| compound | symmetry | case | functional | remark | result | measured |
|---|---|---|---|---|---|---|
| GeSb2STe3 | - | neutral Sb vacancy (site 2 of 2) in a sheet, 28-atom cell | DFT (PBEsol) | doubtful | vacuum work function 5.3 eV | - |
| VMoCo2 | Fm-3m, No. 225 | - | DFT (r2SCAN) | - | ΔHf 0.0 eV atom⁻¹ | - |
| eta-MoC | P63/mmc | - | DFT (r2SCAN) | - | ρ 8.67 g/cc; E_hull (compound itself excluded from the hull) 258 meV per atom; cohesive energy of the solid 6.52 eV atom⁻¹; density of states at the Fermi level 0.36 per eV per atom | MoC (phase not stated): density = 8.88 g/cm³ (X-ray) |
| perovskite KZnF3 | Pm-3m | - | DFT (LDA) | without LO-TO splitting | maximum zone-center phonon frequency (no LO-TO splitting) 467 1/cm | highest zone-centre phonon = 440 cm⁻¹ (cubic perovskite, highest of three infrared-active f1u modes, infrared absorption) |
| ThS2 | P63mc | - | r2SCAN+D4 | - | ρ 5.64 g/cc; E_hull (compound itself excluded from the hull) 173 meV per atom | ThS2 (Pnma): density = 7.3 g/cm³ (pycnometry) |
| Hf2NiPt | Pmma, No. 51 | - | DFT (r2SCAN) | - | volume per atom 17 Å^3/atom | - |
| Cs2ZnSnSe4 | I-42m, No. 121 | - | DFT (r2SCAN) | - | pressure dependence of the mean index of refraction d⟨n⟩/dP 43.02 10⁻³ per GPa; maximum stress-optic coefficient 45.14 per TPa; max. AOFM for longitudinal acoustic waves 76.3 10⁻¹⁵ s³/kg | - |
| InGaSe2 | P63mc | sheet, 2 layers | PBE+D3(BJ) | - | cleavage energy Ecl 0.3 J/m^2 | - |
| SnGeSe2 | Pmc21 | - | r2SCAN+rVV10 | - | minimum optical phonon frequency ω_min at the Γ point (imaginary modes negative) 34.31 1/cm | - |
| Pb3CdS4 | R-3m, No. 166 | - | DFT (PBEsol) | - | ΔHf -0.5 eV atom⁻¹ | - |
| Cu2S | Fm-3m | - | DFT (r2SCAN) | - | net spin moment 0.0 μB/atom | - |
| rock-salt ZrN | Fm-3m | - | DFT (LDA) | - | volume per atom 12 Å^3/atom | volume = 11.99 Å³/atom (diffraction) |